Crystal & Symmetry & Theory & Remark & Incompressibility [GPa] & measured \\
\hline
Ba6O5F & C2/m & r²SCAN & - & 71 & - \\
Er2Ni2Pb & Cmmm & r²SCAN & - & 86 & - \\
ScPdSn & P-62m, hexagonal & r²SCAN & - & 114 & - \\
Sr4AgSn3 & Pmm2, orthorhombic & r²SCAN & - & 33 & - \\
Ca3WN4 & Pmn21, orthorhombic & r²SCAN & - & 86 & - \\
LuRh2PtB & P4/mmm, tetragonal & GGA-PBEsol & - & 212 & - \\
MgZr2N & R-3m, rhombohedral & r²SCAN & - & 97 & - \\
FePd6Ag & P4/mmm, tetragonal & r²SCAN & - & 170 & - \\
MgO (magnesium oxide) & P63/m, hexagonal & r²SCAN & - & 102 & MgO (Fm-3m): bulk modulus 164 GPa \\
PbTiI6 & P-3m1, trigonal & r²SCAN & - & 4 & - \\
Nd4GeSe3 & I4/mmm & r²SCAN & - & 74 & - \\
Y3NS3 & Pnma, orthorhombic & r²SCAN & - & 74 & - \\
CdY3N & Pm-3m & HSE & - & 87 & - \\
CuInSn6 & R-3, rhombohedral & SevenNet-l3i5 (machine-learned potential) & doubtful: it relaxed to a cell whose proportions differ from the given one's by over 8% & 43 & - \\
ScAu2Sn & P4/mmm, tetragonal & HSE & - & 105 & - \\
Sc4Pt2Ga5 & P2/m, monoclinic & r²SCAN & - & 96 & - \\
As4O5Cl2 & P21/c, monoclinic & r2SCAN+rVV10 & - & 11 & - \\
Mn3O5 & P-1, triclinic & r2SCAN+U & - & 160 & - \\
ZrPd3Zn2 & P-3m1, trigonal & r²SCAN & - & 153 & - \\
ScGa2MoO6 & C2/c, monoclinic & r2SCAN+U & - & 170 & - \\
Fe4Pt3Ga & I4/mmm, tetragonal & r²SCAN & - & 202 & - \\
Hf3Ru2Ir & P4/mmm & r²SCAN & - & 212 & - \\
InSn2Br5 & I4/mcm, tetragonal & r²SCAN & - & 14 & - \\
C10H6Cu2N4 & C2/c, monoclinic & r2SCAN+rVV10 & - & 16 & - \\
Pt3ZnAl2 & P4/mmm & r²SCAN & - & 200 & - \\
SrZrO3 (strontium zirconate) & R-3, rhombohedral & r²SCAN & - & 125 & SrZrO3 (Pnma): bulk modulus 157 GPa (powder, quoted from McKnight et al. and Knight and Bull) \\
Ta2NbWC3 & R3m & PET-OMat-S (machine-learned potential) & - & 275 & - \\
YSbSe3 & P21/m & r2SCAN+rVV10 & - & 32 & - \\
MgTiTa & P4/nmm, tetragonal & r²SCAN & - & 84 & - \\
rock salt magnesium selenide & Fm-3m, cubic & r2SCAN+rVV10 & - & 68 & bulk modulus 62.8 GPa (powder, energy-dispersive X-ray diffraction under pressure) \\
PdCr(NH3)4O4 & I41/amd & r2SCAN+rVV10 & - & 35 & - \\
ScCu4Ga & Cmmm, orthorhombic & GGA-PBEsol & - & 132 & - \\